Cm
Ionization energy: 578 kJ/mol

Bismuth (Bi)
Ionization energy: 703 kJ/mol

Neon (Ne)
Ionization energy: 2081 kJ/mol

Carbon (C)
Ionization energy: 1086 kJ/mol